zircon (ZrSiO4): theory against experiment

Lattice constant c
- expt.: 6.006 Å (zircon, natural, annealed 1 h at 1100 C in borate flux, X-ray powder diffraction)
- expt.: 5.979 Å (zircon, powder, synthetic, undoped, X-ray diffraction)
- expt.: 6.015 Å (zircon, X-ray diffraction)
- calculated, PBE+D3: 6.006 Å
- calculated, hybrid DFT (HSE06): 5.972 Å
- calculated, DFT (r2SCAN): 5.996 Å
- calculated, r2SCAN0: 5.954 Å
- calculated, DFT-PBE: 6.03 Å
- calculated, RPBE: 6.053 Å
- calculated, DFT (LDA): 5.949 Å
- calculated, PBE0: 5.97 Å
- calculated, optB86b-vdW: 6.016 Å
- calculated, HSE06+D3: 5.946 Å
- calculated, rVV10: 6.067 Å
- calculated, r2SCAN+D4: 5.981 Å
- calculated, DFT-PBEsol: 5.986 Å
- calculated, BLYP: 6.07 Å

C33
- expt.: 490 GPa (zircon, single crystal, set iii of three)
- calculated, BEEF-vdW: 435 GPa
- calculated, rVV10: 435 GPa
- calculated, RPBE: 421 GPa
- calculated, hybrid DFT (HSE06): 492.2 GPa
- calculated, PBE0: 492 GPa
- calculated, MS2: 478 GPa
- calculated, DFT-PBE: 440 GPa
- calculated, DFT (LDA): 491.8 GPa
- calculated, BLYP: 425 GPa
- calculated, rigid-ion Morse (force field): 460.3 GPa
- calculated, PET-OMAD-S (machine-learned potential): 448.8 GPa
- calculated, SevenNet-0 (machine-learned potential): 434.9 GPa
- calculated, DFT (r2SCAN): 480.3 GPa
- calculated, optB86b-vdW: 454 GPa

Heat capacity at 300 K
- expt.: 101 J/(mol K) (heat capacity, zircon)
- expt.: 101 J/(mol K) (heat capacity, zircon, 294 to 324 K, mean over range)
- expt.: 98.4 J/(mol K) (heat capacity, zircon, 298 K)
- calculated, DFT-PBEsol: 101 J/(K mol ZrSiO4)
- calculated, DFT (LDA): 99.66 J/(K mol ZrSiO4)
- calculated, a learned potential, quasi-harmonic to first order, at constant pressure, on a structure that the potential relaxed and DFT didn't: 98.4 J/(K mol ZrSiO4)
- calculated, a learned potential, quasi-harmonic to first order, at constant pressure, without any electrons' part, on a structure that the potential relaxed and DFT didn't: 98.4 J/(K mol ZrSiO4)
- calculated, PET-OMAD-S (machine-learned potential): 101.5 J/(K mol ZrSiO4)
- calculated, first-order quasi-harmonic phonons in HSE06 (with r2SCAN's k-mesh correction): 99.6 J/(K mol ZrSiO4)
- calculated, DFT (r2SCAN): 99.42 J/(K mol ZrSiO4)
- calculated, PBEsol, quasi-harmonic to first order, at constant pressure, with the electrons' part, if any: 101.4 J/(K mol ZrSiO4)
- calculated, r2SCAN, quasi-harmonic to first order, at constant pressure, with the electrons' part, if any: 100.2 J/(K mol ZrSiO4)

Electronic dielectric constant
- expt.: 3.84 (zircon, above 10^12 Hz)
- calculated, HSE06 with independent particles, by independent particles on HSE06's bands: 3.47
- calculated, r2SCAN, on the r2SCAN+D4 structure: 3.87
- calculated, PBE0: 3.66
- calculated, r2SCAN with independent particles and HSE06's gap, on the r2SCAN structure: 3.57
- calculated, DFT-PBEsol: 4.19
- calculated, HSE06, on the structure from r2SCAN: 3.69
- calculated, r2SCAN shifted to the HSE06 gap: 3.57
- calculated, DFT (r2SCAN): 3.877
- calculated, DFT (LDA): 4.16
- calculated, BLYP: 4.11
- calculated, PBE+D3: 4.16
- calculated, DFT-PBE: 4.161
- calculated, RPBE: 4.17
- calculated, hybrid DFT (HSE06): 3.68

Volume
- expt.: 10.94 Å³/atom (diffraction)
- expt.: 10.90 Å³/atom (diffraction)
- calculated, vdW-DF2: 11.57 Å³/atom
- calculated, PET-MAD-S 1.6+D3(BJ) (machine-learned potential): 10.87 Å³/atom
- calculated, DFT-PBEsol: 10.92 Å³/atom
- calculated, optB86b-vdW: 11.04 Å³/atom
- calculated, DFT (LDA): 10.67 Å³/atom
- calculated, revTPSS: 11.06 Å³/atom
- calculated, LAK: 11.11 Å³/atom
- calculated, DFT (r2SCAN): 10.95 Å³/atom
- calculated, r2SCAN, at 300 K with vibrations: 11.02 Å³/atom
- calculated, SevenNet-l3i5 (machine-learned potential): 11.32 Å³/atom
- calculated, hybrid DFT (HSE06): 10.89 Å³/atom
- calculated, PET-OMAD-S (machine-learned potential): 10.9 Å³/atom
- calculated, B3LYP: 11.11 Å³/atom
- calculated, PBEsol, at 300 K with vibrations, on the crystal relaxed again in that: 10.98 Å³/atom

Formation energy
- expt.: -2033.4 kJ/mol, or -3.5125 eV/atom (formation enthalpy, zircon, 298 K)
- expt.: -2033.4 kJ/mol, or -3.5125 eV/atom (formation enthalpy, zircon, 298 K)
- expt.: -486 kcal/mol, or -3.51 eV/atom (formation enthalpy, zircon, 298 K)
- calculated, DFT (r2SCAN): -3.426 eV/atom
- calculated, B3LYP: -3.41 eV/atom
- calculated, PBE0: -3.299 eV/atom
- calculated, HSEsol: -3.385 eV/atom
- calculated, r2SCANh: -3.457 eV/atom
- calculated, SCAN+rVV10: -3.552 eV/atom
- calculated, DFT (LDA): -3.564 eV/atom
- calculated, MS2: -3.233 eV/atom
- calculated, DFT-PBE: -3.116 eV/atom
- calculated, hybrid DFT (HSE06): -3.286 eV/atom
- calculated, DFT-PBEsol: -3.252 eV/atom
- calculated, optB86b-vdW: -3.311 eV/atom
- calculated, PBE+D3: -3.186 eV/atom
- calculated, r2SCAN0: -3.508 eV/atom